Al<sub>2</sub>GaN<sub>3</sub> in Imm2, no. 44; DFT (r2SCAN); lowest zone-center optical phonon frequency (negative if imaginary): 214.3 cm⁻¹; mean phonon thermal conductivity κ<sub>ph</sub> at a temperature of 300 K: 115.3 W/(m K); average lattice thermal conductivity of the isotopically pure crystal at 300 K: 121.1 W/(m K)
Ca<sub>2</sub>SrN<sub>2</sub> in P-3m1, no. 164; DFT (r2SCAN); lowest zone-center optical phonon frequency (negative if imaginary): 87.92 cm⁻¹; mean phonon thermal conductivity κ<sub>ph</sub> at a temperature of 300 K: 3.786 W/(m K); lattice thermal conductivity perpendicular to the c axis at 300 K: 3.923 W/(m K); κ<sub>L</sub>,c(300 K): 3.513 W/(m K); average lattice thermal conductivity of the isotopically pure crystal at 300 K: 3.799 W/(m K)
InB<sub>4</sub>NAs<sub>4</sub> in R3m, no. 160, -2.4% biaxial strain in the (10-10) plane; DFT (r2SCAN); lowest zone-center optical phonon frequency (negative if imaginary): 63.69 cm⁻¹
Sn<sub>2</sub>SrCa<sub>2</sub>O<sub>7</sub> in I4/mmm, no. 139; DFT (r2SCAN); lowest zone-center optical phonon frequency (negative if imaginary): -76.89 cm⁻¹; orientationally averaged electronic relative permittivity ε<sub>r</sub>,∞: 3.701; static refractive index n(0) averaged over directions: 1.924; double refraction (n<sub>e</sub> − n<sub>o</sub>): 0.022
Zn<sub>3</sub>LiPd<sub>2</sub>Y<sub>6</sub> in I4mm, no. 107, on the lattice of Y6Pd2LiAg3; DFT (r2SCAN); lowest zone-center optical phonon frequency (negative if imaginary): 47.33 cm⁻¹
MgSn5S6 in C2/m; MACE-MPA-0 (machine-learned potential); lowest zone-center optical phonon frequency (negative if imaginary): -46.69 cm⁻¹
LiPt<sub>2</sub>B in P-3m1, no. 164; DFT (r2SCAN); lowest zone-center optical phonon frequency (negative if imaginary): 79.01 cm⁻¹
SnTa<sub>2</sub> in P6<sub>3</sub>/mmc, no. 194; hybrid DFT (HSE06); lowest zone-center optical phonon frequency (negative if imaginary): -81.73 cm⁻¹
Ba<sub>4</sub>PBiO in I4mm, no. 107, +0.75% shear strain between [100] and [001]; HSEsol; lowest zone-center optical phonon frequency (negative if imaginary): 32.77 cm⁻¹
PH<sub>4</sub>Br in P4/nmm, no. 129, +1.5% shear strain between [100] and [001]; HSE06+D3; lowest zone-center optical phonon frequency (negative if imaginary): 62.45 cm⁻¹
AlAgS<sub>2</sub> in P4<sub>2</sub>/m, no. 84; DFT (PBEsol); lowest zone-center optical phonon frequency (negative if imaginary): 37.88 cm⁻¹
In<sub>2</sub>ZnTi in P4/mmm, no. 123; DFT (PBEsol); lowest zone-center optical phonon frequency (negative if imaginary): 98.73 cm⁻¹; ab-plane electron-phonon resistivity at 300 K: 10.14 μΩ·cm; ρ<sub>ph</sub>(300 K) along c: 9.403 μΩ·cm; electron-phonon coupling constant λ: 0.161; mean free path l<sub>e</sub> of conduction electrons at 300 K: 17.32 nm
MgAl2O4 in Cmcm; DFT (PBEsol); lowest zone-center optical phonon frequency (negative if imaginary): 112.1 cm⁻¹; mean phonon thermal conductivity κ<sub>ph</sub> at a temperature of 300 K: 14.75 W/(m K); average lattice thermal conductivity of the isotopically pure crystal at 300 K: 14.91 W/(m K); vs experiment: MgAl2O4 (Fd-3m): thermal conductivity 19 W/(m K) (295 K)
ordered Ba<sub>2</sub>MgSb<sub>1.5</sub>As<sub>0.5</sub> in Cm, no. 8; DFT (PBEsol); lowest zone-center optical phonon frequency (negative if imaginary): 46.21 cm⁻¹
Cu<sub>5</sub>Co in P4/mmm, no. 123, +2.25% uniaxial strain along [001], other dimensions held; DFT (r2SCAN); lowest zone-center optical phonon frequency (negative if imaginary): 82.00 cm⁻¹
rhombohedral TaBiBa<sub>2</sub>O<sub>6</sub>; DFT (r2SCAN); lowest zone-center optical phonon frequency (negative if imaginary): 25.07 cm⁻¹; orientationally averaged electronic relative permittivity ε<sub>r</sub>,∞: 5.135; static refractive index n(0) averaged over directions: 2.266; double refraction (n<sub>e</sub> − n<sub>o</sub>): -0.022